DFT results

Q: What does DFT (r2SCAN) give for Cu2HgO4 (I4_1/a, #88)?
A: The volume V at room temperature is 11.22 A^3/atom, the density ρ at room temperature is 8.28 g/cm3, the bulk modulus K0 in the static approximation is 137 GPa, the bulk modulus at 0 K is 133 GPa, the bulk modulus at room temperature is 129 GPa and the constant-pressure heat capacity at room temperature is 137.2 J/(mol K).

Task: estimate the r2SCAN+U result for CoPtO2 delafossite.
Answer: volume V at room temperature 10.36 A^3/atom, density ρ at room temperature 11.47 g/cm3, bulk modulus K0 in the static approximation 254 GPa, bulk modulus at 0 K 247 GPa, bulk modulus at room temperature 244 GPa and constant-pressure heat capacity at room temperature 70.4 J/(mol K)

Task: estimate the DFT (r2SCAN) result for Gd2MoO6 (C2/c, #15).
Answer: volume V at room temperature 13.38 A^3/atom, density ρ at room temperature 6.98 g/cm3, bulk modulus K0 in the static approximation 118 GPa, bulk modulus at 0 K 114 GPa, bulk modulus at room temperature 110 GPa and constant-pressure heat capacity at room temperature 176.4 J/(mol K)

Measurements on Cu3Al (phase not stated) find a heat capacity of 96.4 J/(mol K) (298 K).
Task: estimate the DFT (r2SCAN) result for L12 Cu3Al.
Answer: volume V at room temperature 12.26 A^3/atom, density ρ at room temperature 7.37 g/cm3, bulk modulus K0 in the static approximation 151 GPa, bulk modulus at 0 K 147 GPa, bulk modulus at room temperature 142 GPa and constant-pressure heat capacity at room temperature 96.0 J/(mol K)

Q: What does r2SCAN+rVV10 give for In4AsP3 (P-43m, #215)?
A: The volume V at room temperature is 26.27 A^3/atom, the density ρ at room temperature is 4.96 g/cm3, the bulk modulus K0 in the static approximation is 68 GPa, the bulk modulus at 0 K is 67 GPa, the bulk modulus at room temperature is 66 GPa and the constant-pressure heat capacity at room temperature is 183.2 J/(mol K).

Q: What does DFT (r2SCAN) give for CdZn3S4 (P-43m)?
A: The volume V at room temperature is 21.10 A^3/atom, the density ρ at room temperature is 4.30 g/cm3, the bulk modulus K0 in the static approximation is 73 GPa, the bulk modulus at 0 K is 72 GPa, the bulk modulus at room temperature is 71 GPa and the constant-pressure heat capacity at room temperature is 182.4 J/(mol K).

When MnB4 (C2/m) is measured, the volume is 7.33 Å³/atom (diffraction) and the density is 4.45 g/cm³ (X-ray density). When MnB4 (monoclinic, Peierls-distorted, P21/c) is measured, the bulk modulus is 254 GPa (synchrotron powder X-ray diffraction in diamond anvil cell).
Task: estimate the DFT (r2SCAN) result for MnB4 (Pnnm, #58).
Answer: volume V at room temperature 7.29 A^3/atom, density ρ at room temperature 4.47 g/cm3, bulk modulus K0 in the static approximation 272 GPa, bulk modulus at 0 K 262 GPa, bulk modulus at room temperature 260 GPa and constant-pressure heat capacity at room temperature 71.0 J/(mol K)

Task: estimate the DFT (r2SCAN) result for BaGa4O7 (P6_3/m, #176).
Answer: volume V at room temperature 12.89 A^3/atom, density ρ at room temperature 5.67 g/cm3, bulk modulus K0 in the static approximation 150 GPa, bulk modulus at 0 K 146 GPa, bulk modulus at room temperature 145 GPa and constant-pressure heat capacity at room temperature 232 J/(mol K)

Task: estimate the DFT (r2SCAN) result for InAl3As4 (P-43m, #215).
Answer: volume V at room temperature 24.29 A^3/atom, density ρ at room temperature 4.23 g/cm3, bulk modulus K0 in the static approximation 71 GPa, bulk modulus at 0 K 70 GPa, bulk modulus at room temperature 69 GPa and constant-pressure heat capacity at room temperature 180.0 J/(mol K)

Task: estimate the DFT (r2SCAN) result for BaRh2P2 (I4/mmm, #139).
Answer: volume V at room temperature 20.11 A^3/atom, density ρ at room temperature 6.69 g/cm3, bulk modulus K0 in the static approximation 89 GPa, bulk modulus at 0 K 87 GPa, bulk modulus at room temperature 83 GPa and constant-pressure heat capacity at room temperature 119.5 J/(mol K)

Task: estimate the r2SCAN+rVV10 result for SrGa2Se4 (Cccm, #66).
Answer: volume V at room temperature 26.90 A^3/atom, density ρ at room temperature 4.79 g/cm3, bulk modulus K0 in the static approximation 35 GPa, bulk modulus at 0 K 34 GPa, bulk modulus at room temperature 33 GPa and constant-pressure heat capacity at room temperature 168.0 J/(mol K)

In experiments on BaCuTe2O7 (Ama2), the volume is 13.85 Å³/atom (diffraction).
Q: What does DFT (r2SCAN) give for BaCuTe2O7 (Ama2, #40)?
A: The volume V at room temperature is 14.25 A^3/atom, the density ρ at room temperature is 6.02 g/cm3, the bulk modulus K0 in the static approximation is 80 GPa, the bulk modulus at 0 K is 77 GPa, the bulk modulus at room temperature is 75 GPa and the constant-pressure heat capacity at room temperature is 216 J/(mol K).

Q: What does DFT (r2SCAN) give for CaNiGe2 (Cmcm, #63)?
A: The volume V at room temperature is 18.46 A^3/atom, the density ρ at room temperature is 5.49 g/cm3, the bulk modulus K0 in the static approximation is 83 GPa, the bulk modulus at 0 K is 81 GPa, the bulk modulus at room temperature is 78 GPa and the constant-pressure heat capacity at room temperature is 97.2 J/(mol K).

Q: What does DFT (r2SCAN) give for chalcopyrite BeSnAs2?
A: The volume V at room temperature is 22.44 A^3/atom, the density ρ at room temperature is 5.13 g/cm3, the bulk modulus K0 in the static approximation is 68 GPa, the bulk modulus at 0 K is 67 GPa, the bulk modulus at room temperature is 66 GPa and the constant-pressure heat capacity at room temperature is 87.6 J/(mol K).

When CaVO3 (Pnma) is measured, the density is 4.291 g/cm³ (perovskite type, X-ray cell volume).
Q: What does r2SCAN+U give for orthorhombic CaVO3 (Pnma)?
A: The volume V at room temperature is 10.88 A^3/atom, the density ρ at room temperature is 4.24 g/cm3, the bulk modulus K0 in the static approximation is 185 GPa, the bulk modulus at 0 K is 181 GPa, the bulk modulus at room temperature is 178 GPa and the constant-pressure heat capacity at room temperature is 99.0 J/(mol K).

As measured, BiTaO4 (Pnna) has a volume of 13.72 Å³/atom (diffraction). As measured, BiTaO4 (phase not stated) has a density of 9.149 g/cm³ (from XRD lattice parameters) and a heat capacity of 119.3 J/(mol K) (298.15 K).
Q: What does DFT (r2SCAN) give for BiTaO4 (Pnna, #52)?
A: The volume V at room temperature is 13.95 A^3/atom, the density ρ at room temperature is 9.01 g/cm3, the bulk modulus K0 in the static approximation is 105 GPa, the bulk modulus at 0 K is 103 GPa, the bulk modulus at room temperature is 102 GPa and the constant-pressure heat capacity at room temperature is 118.2 J/(mol K).

Task: estimate the r2SCAN+rVV10 result for Mg3CdTe4 (P-43m, #215).
Answer: volume V at room temperature 33.86 A^3/atom, density ρ at room temperature 4.26 g/cm3, bulk modulus K0 in the static approximation 40 GPa, bulk modulus at 0 K 39 GPa, bulk modulus at room temperature 39 GPa and constant-pressure heat capacity at room temperature 189.6 J/(mol K)

Q: What does DFT (r2SCAN) give for GaO (P41212)?
A: The volume V at room temperature is 16.11 A^3/atom, the density ρ at room temperature is 4.42 g/cm3, the bulk modulus K0 in the static approximation is 98 GPa, the bulk modulus at 0 K is 97 GPa, the bulk modulus at room temperature is 97 GPa and the constant-pressure heat capacity at room temperature is 39.0 J/(mol K).

Experiment gives ZnS (F-43m) a volume of 19.78 Å³/atom (diffraction), a density of 4.09 g/cm³ (β, 300 K), a bulk modulus of 77.1 GPa (cubic) and a heat capacity of 11 cal/(mol K) (sphalerite, 298 K).
Task: estimate the DFT (r2SCAN) result for zincblende ZnS (F-43m, #216).
Answer: volume V at room temperature 19.74 A^3/atom, density ρ at room temperature 4.10 g/cm3, bulk modulus K0 in the static approximation 79 GPa, bulk modulus at 0 K 77 GPa, bulk modulus at room temperature 76 GPa and constant-pressure heat capacity at room temperature 45.2 J/(mol K)

As measured, YSi2 (P6/mmm) has a volume of 17.71 Å³/atom (diffraction) and a density of 4.265 g/cm³ (hexagonal, X-ray).
Q: What does DFT (r2SCAN) give for AlB2-type YSi2?
A: The volume V at room temperature is 19.53 A^3/atom, the density ρ at room temperature is 4.11 g/cm3, the bulk modulus K0 in the static approximation is 90 GPa, the bulk modulus at 0 K is 87 GPa, the bulk modulus at room temperature is 82 GPa and the constant-pressure heat capacity at room temperature is 73.2 J/(mol K).

As measured, CaS (Fm-3m) has a volume of 23.03 Å³/atom (diffraction), a density of 2.58 g/cm³ (oldhamite, specific gravity), a bulk modulus of 56.7 GPa (oldhamite, isothermal, high-pressure XRD) and a heat capacity of 47.4 J/(mol K) (300 K).
Q: What does DFT (r2SCAN) give for rock-salt CaS (Fm-3m)?
A: The volume V at room temperature is 23.43 A^3/atom, the density ρ at room temperature is 2.56 g/cm3, the bulk modulus K0 in the static approximation is 61 GPa, the bulk modulus at 0 K is 60 GPa, the bulk modulus at room temperature is 58 GPa and the constant-pressure heat capacity at room temperature is 46.8 J/(mol K).

When Y6WO12 (R-3) is measured, the volume is 13.48 Å³/atom (diffraction). When Y6WO12 (Fm-3m) is measured, the density is 6000 kg/m³.
Q: What does DFT (r2SCAN) give for Y6WO12 (R-3, #148)?
A: The volume V at room temperature is 13.65 A^3/atom, the density ρ at room temperature is 5.82 g/cm3, the bulk modulus K0 in the static approximation is 156 GPa, the bulk modulus at 0 K is 152 GPa, the bulk modulus at room temperature is 150 GPa and the constant-pressure heat capacity at room temperature is 380 J/(mol K).

Task: estimate the DFT (r2SCAN) result for ZrFeP (Pnma, #62).
Answer: volume V at room temperature 14.70 A^3/atom, density ρ at room temperature 6.71 g/cm3, bulk modulus K0 in the static approximation 156 GPa, bulk modulus at 0 K 153 GPa, bulk modulus at room temperature 150 GPa and constant-pressure heat capacity at room temperature 69.0 J/(mol K)

When MgTiO3 (R-3) is measured, the volume is 10.25 Å³/atom (diffraction), the bulk modulus is 161 GPa (single crystal, high-pressure single-crystal X-ray diffraction) and the heat capacity is 91.19 J/(mol K) (298 K). When MgTiO3 (hexagonal, R-3) is measured, the density is 3.85 g/cm³ (298 K).
Q: What does DFT (r2SCAN) give for lithium niobate-type MgTiO3?
A: The volume V at room temperature is 10.31 A^3/atom, the density ρ at room temperature is 3.87 g/cm3, the bulk modulus K0 in the static approximation is 175 GPa, the bulk modulus at 0 K is 168 GPa, the bulk modulus at room temperature is 165 GPa and the constant-pressure heat capacity at room temperature is 93.0 J/(mol K).